PBE predicts that cubic SnBaO3 (#221) (under 20 GPa pressure) has a volume of 13.1 Å³/atom. In the lab, SnBaO3 (Pm-3m) at ambient pressure shows a volume of 13.87 Å³/atom (diffraction).
PET-OMAD-S (machine-learned potential) predicts that AlGa2InP4 (#111) has a bulk modulus of 76 GPa.
anisotropic Eliashberg theory in r²SCAN gives ScMo2B4 (Immm) a superconducting temperature by anisotropic Eliashberg theory in r2SCAN of 1.1 K.
PET-OMAD-S (machine-learned potential) gives MgZnSe2 (P3m1) a volume of 24.2 Å³/atom.